| formula | space group | case | method | volume [Å³/atom] | experimental value |
|---|---|---|---|---|---|
| tetragonal Mn3 Pt1 | P-4m2 | -0.8% [100] uniaxial strain | DFT-PBEsol | 13 | unstrained Mn3 Pt1 (Pm-3m): volume = 14.08 Å³/atom (diffraction) |